First-principles data

DFT-r2SCAN predicts that the potassium protactinium niobium oxide K4PaNb3O12 (space group Im-3m, no. 229) has a formation energy from the elements of -2.89 eV/atom.

r²SCAN+rVV10 predicts that SbN2Te2 (space group C2/m) has a formation energy from the elements of -0.01 eV/atom.

DFT-r2SCAN predicts that the Mg-In-Sn compound MgIn12Sn6 (space group R-3, no. 148) has a formation energy from the elements of 0.06 eV/atom.

r²SCAN+rVV10 gives Rb2PdVS4 (space group Fddd) a formation energy from the elements of -1.10 eV/atom.

DFT-r2SCAN gives LuCr2Si2 (space group I4/mmm) a formation energy from the elements of -0.52 eV/atom.

r²SCAN+rVV10 predicts that the barium indium thorium chloride BaIn2ThCl8 (space group Pmmm, no. 47) has a formation energy from the elements of -2.12 eV/atom.

r²SCAN+U+rVV10 gives the silver iron chloride AgFeCl3 (space group C2/m, no. 12) a formation energy from the elements of -0.96 eV/atom.

DFT-r2SCAN predicts that the Y-Al-Ga compound YAlGa (space group P-6m2, no. 187) has a formation energy from the elements of -0.67 eV/atom.

PET-OMat-S (machine-learned potential) predicts that B2 CuPd (space group Pm-3m, no. 221) has a formation energy from the elements of -0.13 eV/atom. Experiment gives it a formation enthalpy of -25.3 kJ/mol.

DFT-r2SCAN predicts that Ag3Ca3Sb2P (space group P-62m, no. 189) has a formation energy from the elements of -0.80 eV/atom.

RPA@r²SCAN predicts that ZrMo3N2 (space group Amm2) has a formation energy from the elements of -0.49 eV/atom.

r²SCAN+rVV10 gives the cesium gold chloride Cs3AuCl2 (space group Immm, no. 71) a formation energy from the elements of -1.60 eV/atom.

DFT-r2SCAN gives Ba2SbO2Se2 (space group I4/mmm, no. 139) a formation energy from the elements of -1.93 eV/atom.

DFT-r2SCAN gives the titanium palladium germanide Ti6PdGe (space group Pm-3, no. 200) a formation energy from the elements of -0.40 eV/atom.

DFT-r2SCAN gives the silver palladium fluoride AgPd2F5 (space group C2/m, no. 12) a formation energy from the elements of -1.30 eV/atom.

r²SCAN+rVV10 gives Ca2GeBr6 (space group P-31m, no. 162) a formation energy from the elements of -1.71 eV/atom.

DFT-PBEsol predicts that the strontium iridium gallium oxide SrIrGaO6 (space group P312, no. 149) has a formation energy from the elements of -1.53 eV/atom.

DFT-r2SCAN predicts that the copper titanium tantalum oxide Cu3TiTa3O11 (space group C2221, no. 20) has a formation energy from the elements of -2.43 eV/atom.

r²SCAN+rVV10 gives the iron vanadium selenide Fe2VSe3 (space group P21/m, no. 11) a formation energy from the elements of -0.58 eV/atom.

DFT-HSE06 predicts that CaCu2P (space group I-4m2) has a formation energy from the elements of -0.47 eV/atom.

DFT-r2SCAN gives the gallium hafnium nitride GaHf6N3 (space group P21/m, no. 11) a formation energy from the elements of -1.26 eV/atom.

r²SCANh gives zircon-type VLuO4 a formation energy from the elements of -3.27 eV/atom.

MS2 predicts that the V-Au compound VAu2 (space group Cmcm, no. 63) has a formation energy from the elements of -0.20 eV/atom.

OFR2 predicts that the Ir-Sn compound IrSn2 (space group Fm-3m, no. 225) has a formation energy from the elements of -0.30 eV/atom.